First-principles data

Na2MgBr4 (Cmmm, No. 65)
functional: r2SCAN+rVV10
me* along c: 0.32 mₑ
electron effective mass along the b axis: 0.35 mₑ
conduction-band effective mass along a: 0.37 mₑ

Ti2Fe3P2 (R3m, No. 160)
functional: r2SCAN-L
remark: doubtful
conduction-band effective mass: 3.25 mₑ

InGa2Sb3 (Cc, No. 9), interstitial gallium (Ga_i), in the growth that favours it most
functional: r2SCAN+rVV10 with HSE06 band edges
remark: further charges may be stable
energy of formation for net charge +1 with the electron chemical potential at the VBM: 1.30 eV
energy of formation for net charge 0 with the electron chemical potential at the VBM: 1.94 eV

KNaNdNbO5 (P4/nmm, No. 129)
functional: DFT (r2SCAN)
F_vib(50 K): 57 meV atom⁻¹
F_vib(100 K): 55 meV atom⁻¹
F_vib(200 K): 43 meV atom⁻¹
F_vib(298 K): 22 meV atom⁻¹
F_vib(600 K): -78 meV atom⁻¹
F_vib(1000 K): -267 meV atom⁻¹

MgZnNI (Pnma, No. 62)
functional: DFT (r2SCAN)
closest Zn–N contact distance: 1.87 Å
closest Mg–N contact distance: 2.05 Å
closest Mg–I contact distance: 2.95 Å

Mg2Ni2Ta2O9 (P-3c1), at 600 K
functional: r2SCAN+U
cubic anharmonic force as a percentage of the harmonic force at classical thermal displacements: 22
four-phonon percentage of the total scattering rate of heat-carrying phonons: 8
Wigner coherence term as a percentage of total κL: 17

LiNiMnO4 (Imma, No. 74)
functional: DFT (r2SCAN)
bulk elastic modulus: 144 GPa

Ba3ScRhO6 (R-3c)
functional: DFT (r2SCAN)
stiffness coefficient c11: 189 GPa
stiffness coefficient c12: 85.1 GPa
stiffness coefficient c13: 60.5 GPa
stiffness coefficient c33: 245 GPa
stiffness coefficient c44: 48.8 GPa
stiffness coefficient c14: 6.2 GPa

K2WO2(P2O7) (C2/c, No. 15)
functional: hybrid DFT (HSE06)
theoretical minimum direct band gap: 5.52 eV
theoretical Eg (with SOC): 5.45 eV
theoretical minimum direct band gap with spin-orbit coupling: 5.45 eV

amorphous InGaZnO (atomic ratio In:Ga:Zn:O = 14.3:14.3:14.3:57.1), platinum interstitial (Pt_i), mean over sites, Fermi level at the valence band's top, against fcc Pt
functional: DFT (r2SCAN)
remark: the same calculation in HSE06 failed its lab check; a learned potential made the glass
formation energy for q = +3: -0.51 eV
formation energy for q = +2: -0.49 eV
formation energy for q = +1: 1.16 eV
formation energy for q = 0: 2.39 eV

La10Bi3Te3 (P-62m, No. 189)
functional: r2SCAN+rVV10
bulk resistivity times mean free path along the axis where the product is largest: 40.8 ×10⁻¹⁶ Ω m²

iron monoaluminide (Pm-3m, No. 221), +2% uniaxial strain along [110], other dimensions held
functional: DFT (PBEsol)
theoretical bandgap energy: 0.00 eV
experimental value: unstrained FeAl (Pm-3m): band gap = 0 eV (metallic, no gap)